DFT results

Hf2 N3 Ta1 (P-6m2), in the unit cell of TaNb2N3 / r²SCAN / electrical resistivity at 300 K: 37 uOhm cm
CaF2-type PtGa2, in the unit cell of AuGa2 / r²SCAN / electrical resistivity at 300 K: 14 uOhm cm; vs experiment: unstrained PtGa2 (Fm-3m): resistivity 19.05 μΩ cm (single crystal, 293 K, four-probe)
rock-salt scandium monoarsenide (Fm-3m), at 4 GPa / GGA-PBEsol / electrical resistivity at 300 K: 12 uOhm cm; vs experiment: ScAs (Fm-3m) at ambient pressure: resistivity 219 μΩ cm (powder, 300 K, four-lead)
fluorite-type CoSi2 (Fm-3m), +0.75% uniaxial strain along [001] / GGA-PBEsol / electrical resistivity at 300 K: 9 uOhm cm; vs experiment: unstrained CoSi2 (Fm-3m): resistivity 15 μΩ cm (single crystal, 298 K, high residual resistivity from defects)